Calculated properties

| formula | symmetry | system | method | remark | result | experiment |
|---|---|---|---|---|---|---|
| EuF3 | Pnma | - | r2SCAN shifted to the HSE06 gap | - | refractive index at 589 nm (along a) 1.59; refractive index at 589 nm (along b) 1.60; refractive index at 589 nm (along c) 1.58 | refractive index 1.59 (at 589 nm), refractive index 1.59 (at 589 nm, only one index listed) |
| magnesite (magnesium carbonate) | - | - | DFT (PBEsol) | - | lattice constant a 4.649 Å; lattice constant c 14.932 Å | a = 4.663, c = 15.015 Å (magnesite) |
| Cs3TlBi2 | Ibam | - | r2SCAN+rVV10 | - | nearest neighbours (Tl–Bi) 3.07 Å; nearest neighbours (Cs–Bi) 3.80 Å | - |
| palladium sulfite | C2/m, no. 12 | - | r2SCAN+rVV10 | - | electrons per atom (filled shells, Pd 4d) 8.6; band centre from the valence band top (filled shells, Pd 4d) -2.03 eV; electrons per atom (filled shells, S 3p) 2.1; band centre from the valence band top (filled shells, S 3p) -6.25 eV; electrons per atom (filled shells, O 2p) 4.8; band centre from the valence band top (filled shells, O 2p) -5.03 eV | - |
| BaB2Se6 | Cmce, no. 64 | Br_Se center, site 8f at 0 0.1 0.36, in the growth that favours it most | r2SCAN with HSE06 band edges | further charges may be stable | formation energy with Fermi level in mid gap 1.47 eV | - |
| HfZrCSb | P-3m1 | - | r2SCAN meta-GGA | - | unscreened plasma energy of free electrons 4.97 eV; least unscreened plasma energy over polarisations 4.01 eV; lowest plasmon 18.53 eV; plasmonic quality −ε1/ε2 at 633 nm 0.27; sunlight absorbed by an opaque piece 43 %; daylight through a 10 nm film 32 % | - |
| Ba4LaSbSe4 | I4/m, no. 87 | - | HSE06 hybrid DFT | - | theoretical least direct gap 1.35 eV; theoretical band gap with spin-orbit coupling 1.22 eV | - |
| rhombohedral perovskite potassium niobium oxide | - | - | BLYP | - | volume 13.9 Å³ per atom | KNbO3 (P4mm): volume 12.98 Å³/atom (diffraction) |
| Sn4SbTe2Se | P2/m, no. 10 | - | r2SCAN+rVV10 | - | states at Fermi level with spin-orbit coupling 0.42 per eV per atom | - |
| Cs5Rb10Cu15SbO4(AsO4)9 | Cm, no. 8 | - | r2SCAN meta-GGA | - | volume 18.3 Å³ per atom | - |
| Pt2IrAg | Pmmm, no. 47 | - | DFT (PBEsol) | - | bulk modulus 251 GPa | - |
| In2Ga2Te3S3 | Cm, no. 8 | - | r2SCAN meta-GGA | - | onset of strong absorption (10 per μm) 1.994 eV; reflectance at 589 nm 31.57 %; refractive index at 589 nm 3.463; extinction coefficient at 589 nm 0.570; refractive index at 193 nm 1.785 | - |
| SbAs3Se6 | P21/m | interstitial H | r2SCAN+rVV10 with HSE06 band edges | - | transition level above valence band (+1/-1) 0.71 eV; transition level below conduction band (+1/-1) 0.24 eV | - |
| MnCo7 | Fm-3m, no. 225 | +0.5% biaxial strain in the (110) plane | DFT (PBEsol) | - | theoretical band gap 0.00 eV | - |
| Pd2Pt3Cu4 | C2/m, no. 12 | - | r2SCAN meta-GGA | - | mean interband ε2 from 800 to 2500 nm 59 | - |
| Na2Pu2TiSe6 | C2/m | - | r2SCAN+rVV10 | - | mean Bader basin volume (Na) 9.6 Å³; mean Bader basin volume (Pu) 21.1 Å³; mean Bader basin volume (Ti) 10.2 Å³; mean Bader basin volume (Se) 36.0 Å³ | - |
| TbVO3 | Pnma | - | r2SCAN+U | - | bulk modulus 200 GPa | - |
| Ba2CoSeO6 | Fm-3m, no. 225 | - | PET-OMat-S (machine-learned potential) | - | shear modulus (Hill average) 30.29 GPa; Young's modulus (Hill average) 84.12 GPa; elastic constant C11 129.7 GPa; elastic constant C12 124.0 GPa; elastic constant C44 87.91 GPa; Poisson's ratio (Hill average) 0.389 | - |
| nickel dioxide | Pa-3, no. 205 | - | r2SCAN+U | - | largest atomic moment 1.66 μB; magnetisation 0.00 T; lead of parallel spins over the best other order -16.1 meV per magnetic atom | - |
| NaAgPuS3 | P21/m, no. 11 | - | r2SCAN meta-GGA | - | mean Bader charge (Na) 0.87 e; mean Bader charge (Ag) 0.42 e; mean Bader charge (Pu) 1.94 e; mean Bader charge (S) -1.08 e | - |
| ullmannite-type IrSbSe | - | - | r2SCAN meta-GGA | - | volume 20.1 Å³ per atom | - |
| amorphous CoAlGaZr (atomic ratio Co:Al:Ga:Zr = 56:19:14:11) | - | - | r2SCAN meta-GGA | a learned potential made the glass; this method failed its lab check | vibrational thermal conductivity at 300 K 0.71 W/(m K) | - |
| Al3BC | Pnma, no. 62 | - | r2SCAN meta-GGA | - | shear modulus 139 GPa; Young's modulus 319 GPa | - |
| VSi2 deposited on SiGe (110) | - | - | r2SCAN meta-GGA | - | interface energy 1.75 J/m² | - |
| delafossite silver aluminum oxide | R-3m, no. 166 | Mg_Al center | r2SCAN with HSE06 band edges | - | transition level above valence band (0/-1) 0.15 eV; transition level below conduction band (0/-1) 2.65 eV | - |
| GeSe (100)/AgAlSe2 (103) heterostructure | - | - | r2SCAN+rVV10 with HSE06 band edges | - | valence offset (film less substrate) 0.95 eV; conduction offset (film less substrate) -0.03 eV | - |
| YbNiAl | P-62m, no. 189 | - | r2SCAN meta-GGA | - | field gradient Vzz (Al) 0.56 ×10²¹ V/m²; field gradient's asymmetry (Al) 0.23; quadrupole coupling size (Al) 1.97 MHz; highest NQR line (Al) 0.585 MHz | - |
| Hf4ZrSe10 | - | sheet, +1.5% biaxial strain in its plane | HISS+SOC | - | electron affinity 4.78 eV | - |
| Ta2NbAl | P4/mmm, no. 123 | - | r2SCAN meta-GGA | - | resistivity times mean free path along worst axis 16.7 ×10⁻¹⁶ Ω m² | - |
| PSe | P21/c, no. 14 | - | r2SCAN+rVV10 | - | shear modulus 7.6 GPa; Young's modulus 19.3 GPa; Poisson ratio 0.27; density 3.46 g/cm³; hydrostatic bulk modulus 11.9 GPa; universal anisotropy index 2.6 | - |
| Na2Mn2O3 | P43212, no. 96 | - | r2SCAN+U | - | nearest neighbours (Mn–O) 1.98 Å; nearest neighbours (Na–O) 2.30 Å | - |
| 3R-CaSi2 | R-3m | - | r2SCAN meta-GGA | - | states at the Fermi level 0.22 per eV per atom | - |